Measured properties

[measured] H12C6SN2O5 (P-1, Z = 2, 100 K, diffraction): volume of the unit cell = 446.1 Å³
[measured] Sr2FeMoO6 (double perovskite, I4/mmm, Z = 2, X-ray diffraction): volume of the unit cell = 246 Å³
[measured] Ni2B (I4/mcm, 12 atoms per cell, powder XRD): volume of the unit cell = 104.9 Å³
[measured] LaSi2 (C_c (ThSi2 type), I41/amd, 12 atoms per cell): volume of the unit cell = 251.9 Å³
[measured] TlNi2S2 (ThCr2Si2-type tetragonal, I4/mmm, 10 atoms per cell, 300 K, powder XRD): volume of the unit cell = 183.4 Å³
[measured] CsEuP4O12 (P21/c, 72 atoms per cell, 293 K, diffraction): volume of the unit cell = 997.1 Å³
[measured] LiTl (CsCl type, Pm-3m, Z = 1): volume of the unit cell = 40.14 Å³
[measured] AlBiSeCl4 (I-4, 56 atoms per cell, diffraction): volume of the unit cell = 1609 Å³
[measured] K2Hf3OF12 (R-3m, hexagonal axes, Z = 6, 293 K, diffraction): volume of the unit cell = 1459 Å³
[measured] C7H7NO6Zn (C2/c, Z = 4, 296 K, diffraction): volume of the unit cell = 843.4 Å³
[measured] La3IrO7 (Cmcm, 44 atoms per cell, single crystal, single-crystal X-ray diffraction): volume of the unit cell = 639.8 Å³
[measured] KAuF4 (KBrF4 type, I4/mcm, 24 atoms per cell, X-ray powder diffraction): volume of the unit cell = 408.3 Å³
[measured] LiV2O4 (normal cubic spinel, Fd-3m, 56 atoms per cell, single crystal, 293 K, single-crystal X-ray diffraction): volume of the unit cell = 560 Å³
[measured] ZrPt8 (I4/mmm, Z = 2, polycrystal, X-ray diffraction at room temperature): volume of the unit cell = 279.9 Å³
[measured] LiCl (Fm-3m, 8 atoms per cell): volume of the unit cell = 132.7 Å³
[measured] LaH2 (Fm-3m, 12 atoms per cell, diffraction): volume of the unit cell = 180 Å³
[measured] C14H24FeKN8 (I4/m, 96 atoms per cell, 298 K, diffraction): volume of the unit cell = 950.1 Å³
[measured] BaNdFe2O5 (Pmc21, 18 atoms per cell, diffraction): volume of the unit cell = 239.7 Å³
[measured] K2CdPb (Ama2, 16 atoms per cell, diffraction): volume of the unit cell = 608.6 Å³
[measured] VC (B1, Fm-3m, 8 atoms per cell): volume of the unit cell = 72.51 Å³
[measured] Cs2TeI6 (K2PtCl6 type, Fm-3m, 36 atoms per cell, X-ray powder diffraction): volume of the unit cell = 1602 Å³
[measured] KCa(FeAs)4 (P4/mmm, Z = 1, polycrystal, 295 K, X-ray diffraction): volume of the unit cell = 191.6 Å³
[measured] AgPb2Br5 (C2/c, 32 atoms per cell, diffraction): volume of the unit cell = 934.9 Å³
[measured] FeSe2 (Pa-3, 12 atoms per cell): volume of the unit cell = 193.4 Å³